First-principles data

rock-salt MnTe [Fm-3m], (111) surface, ending in half a plane of Mn over Te, from the bulk band edges by r2SCAN+rVV10 => VBM depth below vacuum 5.2 eV; vs experiment: MnTe (P63mc): surface ionisation energy 5 eV (film, UPS work function plus XPS valence-band maximum)
Sr$_{2}$Ta$_{2}$O$_{7}$ (strontium pyrotantalate) [#12] by DFT-r2SCAN => a-axis electron effective mass 1.1 mₑ, effective electron mass along c* 7.3 mₑ, electron effective mass along [010] 15 mₑ
Sr$_{2}$B$_{5}$O$_{9}$(OH)·H$_{2}$O [#1] by DFT-r2SCAN => mean atoms-in-molecules (AIM) basin volume for Sr 16.7 Å³, mean atoms-in-molecules (AIM) basin volume for H 2.5 Å³, mean atoms-in-molecules (AIM) basin volume for B 1.3 Å³, mean atoms-in-molecules (AIM) basin volume for O 14.7 Å³
CrO$_{6}$SnV [#102] by DFT-HSE06 => calculated energy band gap 1.9 eV